Simulation summary

r²SCAN predicts that BeLiP in P4/nmm, No. 129 has a constant-volume heat capacity (Cv, 50 K) of 3.9 J/(mol K), a constant-volume heat capacity (Cv, 100 K) of 20.4 J/(mol K), a constant-volume heat capacity (Cv, 200 K) of 47.4 J/(mol K), a constant-volume heat capacity (Cv, 298 K) of 59.7 J/(mol K), a constant-volume heat capacity (Cv, 600 K) of 70.5 J/(mol K) and a constant-volume heat capacity (Cv, 1000 K) of 73.2 J/(mol K). r2SCAN+rVV10 predicts that BiAuCa2 in Fm-3m, No. 225 has a constant-volume heat capacity (Cv, 50 K) of 55.2 J/(mol K), a constant-volume heat capacity (Cv, 100 K) of 81.2 J/(mol K), a constant-volume heat capacity (Cv, 200 K) of 94.4 J/(mol K), a constant-volume heat capacity (Cv, 298 K) of 97.2 J/(mol K), a constant-volume heat capacity (Cv, 600 K) of 99.2 J/(mol K) and a constant-volume heat capacity (Cv, 1000 K) of 99.6 J/(mol K). r2SCAN, harmonic, at constant volume predicts that AuBe4Cu9Si4B2S20 in I-4, No. 82 (element: Au) has a r²SCAN-calculated harmonic lattice heat capacity Cv at 298 K of 824 J/(mol K). r²SCAN gives InAuTi in F-43m, No. 216 a minimum optical phonon frequency ω_min at the Γ point (imaginary modes negative) of 165.4 cm-1, a mean coefficient of linear thermal expansion at T = 300 K of 8.947 ×10⁻⁶ K⁻¹, a thermodynamic Grüneisen parameter γth at 300 K of 1.674, a heat capacity at 300 K under constant pressure of 72.12 J/(mol K) and an entropy at 298.15 K of 107.55 J/(mol K). r²SCAN gives ordered CaMg0.5Zn0.5 in P4/mmm, No. 123 an energy above the ground-state hull of 21 meV atom⁻¹, an atomisation energy per atom of 1.99 eV atom⁻¹, a DOS(EF) of 0.66 per eV per atom, a γ_bare of 3.12 mJ/(mol K²) and a ρ of 2.54 g/cm³. PBEsol+DMFT predicts that CoZn3 in I4/mmm has a Sommerfeld coefficient γ of 8.308 mJ/(mol K²). Experiment gives La (Im-3m) a density of 5.97 g/cm³ (bcc). Experiment gives La (P63/mmc) a cohesive energy of 427 kJ/mol, or 4.43 eV per atom (enthalpy of atomization). Experiment gives La (α, A3', P63/mmc) a Sommerfeld coefficient of 9.8 mJ/(mol K²). r²SCAN predicts that bcc La has an energy above the ground-state hull of 102 meV atom⁻¹, an atomisation energy per atom of 3.83 eV atom⁻¹, a DOS(EF) of 1.46 per eV per atom, a γ_bare of 3.45 mJ/(mol K²) and a ρ of 6.03 g/cm³. r²SCAN predicts that Cu5Zr in P6/mmm, No. 191 has an energy above the ground-state hull of 77 meV atom⁻¹, an atomisation energy per atom of 4.25 eV atom⁻¹, a DOS(EF) of 0.93 per eV per atom, a γ_bare of 13.08 mJ/(mol K²) and a ρ of 8.31 g/cm³. r2SCAN+rVV10 predicts that a-Sn0.74Zn0.26O1.74 (remark: a learned potential made the glass) has a vibrational entropy at 300 K of 2.45 k_B per atom and a vibrational zero-point energy of 66.5 meV atom⁻¹. PET-OMAD-S (machine-learned potential) gives SnSi5C6 in Pmm2 a minimum optical phonon frequency ω_min at the Γ point (imaginary modes negative) of 131.9 cm-1, a mean coefficient of linear thermal expansion at T = 300 K of 2.787 ×10⁻⁶ K⁻¹, a thermodynamic Grüneisen parameter γth at 300 K of 0.752, a heat capacity at 300 K under constant pressure of 176.5 J/(mol K) and an entropy at 298.15 K of 131.4 J/(mol K). r²SCAN predicts that RhGaMgO4 in Imma, No. 74 has a constant-volume heat capacity (Cv, 50 K) of 9.1 J/(mol K), a constant-volume heat capacity (Cv, 100 K) of 37.8 J/(mol K), a constant-volume heat capacity (Cv, 200 K) of 93.1 J/(mol K), a constant-volume heat capacity (Cv, 298 K) of 126.0 J/(mol K), a constant-volume heat capacity (Cv, 600 K) of 159.6 J/(mol K) and a constant-volume heat capacity (Cv, 1000 K) of 168.7 J/(mol K). When MnAs (P63/mmc) is measured, the heat capacity is 66.2 J/(mol K) (301 K, ferromagnetic state, below the transition). r²SCAN gives alpha-MnAs in P63/mmc, No. 194 a constant-volume heat capacity (Cv, 50 K) of 13.4 J/(mol K), a constant-volume heat capacity (Cv, 100 K) of 32.2 J/(mol K), a constant-volume heat capacity (Cv, 200 K) of 44.2 J/(mol K), a constant-volume heat capacity (Cv, 298 K) of 47.2 J/(mol K), a constant-volume heat capacity (Cv, 600 K) of 49.2 J/(mol K) and a constant-volume heat capacity (Cv, 1000 K) of 49.6 J/(mol K). Experimentally, NbP (I41md) has a Sommerfeld coefficient of 0.15 mJ/(mol K²) (below 10 K, from the heat capacity, on a single crystal). PBEsol+DMFT predicts that NbP in Pnma, No. 62 has a Sommerfeld coefficient γ of 1.852 mJ/(mol K²). r²SCAN gives Au4Ba in I4/mmm, No. 139 an energy above the ground-state hull of 38 meV atom⁻¹, an atomisation energy per atom of 3.66 eV atom⁻¹, a DOS(EF) of 0.18 per eV per atom, a γ_bare of 2.10 mJ/(mol K²), a ρ of 12.55 g/cm³ and a SOC-corrected formation energy of -0.502 eV atom⁻¹. r²SCAN gives CuNiH in P4/mmm, No. 123 an energy above the ground-state hull of 8 meV atom⁻¹, an atomisation energy per atom of 3.63 eV atom⁻¹, a DOS(EF) of 0.23 per eV per atom, a γ_bare of 1.59 mJ/(mol K²) and a ρ of 8.51 g/cm³. r²SCAN predicts that HfB in Cmcm, No. 63 has a minimum optical phonon frequency ω_min at the Γ point (imaginary modes negative) of 168.0 cm-1, a mean coefficient of linear thermal expansion at T = 300 K of 5.830 ×10⁻⁶ K⁻¹, a thermodynamic Grüneisen parameter γth at 300 K of 1.403, a heat capacity at 300 K under constant pressure of 40.12 J/(mol K) and an entropy at 298.15 K of 43.80 J/(mol K). r²SCAN predicts that Cu2Si2AsP3 in C2 has an energy above the ground-state hull of 67 meV atom⁻¹, an atomisation energy per atom of 3.91 eV atom⁻¹, a DOS(EF) of 0.52 per eV per atom, a γ_bare of 9.84 mJ/(mol K²) and a ρ of 3.99 g/cm³. r²SCAN gives Sn3Pd12Hf in P4/mmm, No. 123 an energy above the ground-state hull of 0.0 meV atom⁻¹, an atomisation energy per atom of 4.69 eV atom⁻¹, a DOS(EF) of 0.20 per eV per atom, a γ_bare of 7.5 mJ/(mol K²), a ρ of 11.78 g/cm³ and a SOC-corrected formation energy of -0.598 eV atom⁻¹. r2SCAN+rVV10 gives TiSnS2 in P3m1 an energy above the ground-state hull of 53 meV atom⁻¹, an atomisation energy per atom of 4.76 eV atom⁻¹, a DOS(EF) of 0.59 per eV per atom, a γ_bare of 5.52 mJ/(mol K²), a ρ of 4.65 g/cm³ and a SOC-corrected formation energy of -1.119 eV atom⁻¹. r²SCAN gives Be3LaP3 in Pnma, No. 62 an energy above the ground-state hull of 0.0 meV atom⁻¹, an atomisation energy per atom of 4.43 eV atom⁻¹, a DOS(EF) of 0.017 per eV per atom, a γ_bare of 0.28 mJ/(mol K²) and a ρ of 3.75 g/cm³. r²SCAN gives CaAg2ZnIn in Imm2 an energy above the ground-state hull of 68 meV atom⁻¹, an atomisation energy per atom of 2.58 eV atom⁻¹, a DOS(EF) of 0.39 per eV per atom, a γ_bare of 4.65 mJ/(mol K²) and a ρ of 6.65 g/cm³. PBEsol+DMFT predicts that L10 IrNb (-1% uniaxial strain along [100]) has a Sommerfeld coefficient γ of 4.086 mJ/(mol K²). r²SCAN gives CuAg3 in P4/nmm an energy above the ground-state hull of 41 meV atom⁻¹, an atomisation energy per atom of 3.09 eV atom⁻¹, a DOS(EF) of 0.27 per eV per atom, a γ_bare of 2.52 mJ/(mol K²) and a ρ of 10.16 g/cm³. r²SCAN gives Pt5Zr2Si3 in Cmc21, No. 36 an energy above the ground-state hull of 57 meV atom⁻¹, an atomisation energy per atom of 6.38 eV atom⁻¹, a DOS(EF) of 0.36 per eV per atom, a γ_bare of 8.6 mJ/(mol K²), a ρ of 12.96 g/cm³ and a SOC-corrected formation energy of -0.983 eV atom⁻¹.